Simulation summary

Measurements on MoB (I41/amd) find a formation enthalpy of -103.9 kJ/mol (powder, 298 K). r²SCAN gives MoB (space group I4₁/amd) an E_f of -0.5 eV atom⁻¹.
r2SCAN+U predicts that TlCrCl₃ (space group C2/c) has an E_f of -1.3 eV atom⁻¹.
MS2 gives NaNSiO (space group R3m) (remark: doubtful: it includes the strain energy of another functional's geometry) an E_f of -0.4 eV atom⁻¹.
r2SCAN+rVV10 gives Cs₄Cd₂TeSe₃ (space group Cm) an E_f of -1.2 eV atom⁻¹.
r²SCAN gives Ga₂Sn₅S₁₁ (space group P3̄m1) an E_f of -0.5 eV atom⁻¹.
MACE-MPA-0 (machine-learned potential) predicts that Ba2BiTaO6 (space group R-3) has an E_f of -2.7 eV atom⁻¹.
Measurements on CsCl (Pm-3m) find a formation enthalpy of -442.9 kJ/mol (compiled standard enthalpy). PBE predicts that CsCl (space group P6₃/mmc) has an E_f of -2.0 eV atom⁻¹.
r²SCAN predicts that FeBe3 (space group Pmmn) has an E_f of -0.1 eV atom⁻¹.
r2SCAN+rVV10 predicts that Eu₃Mg₂P₂Br₄ (space group P3̄m1) has an E_f of -1.8 eV atom⁻¹.
r2SCAN+rVV10 predicts that elpasolite Cs₂LiLaBr₆ (space group Fm3̄m) has an E_f of -2.1 eV atom⁻¹.
r²SCAN predicts that Hf₃Ni₄Bi₄ (space group P4̄3m) has an E_f of -0.3 eV atom⁻¹.
vdW-DF-cx gives HfPtSi (space group F4̄3m) an E_f of -1.0 eV atom⁻¹.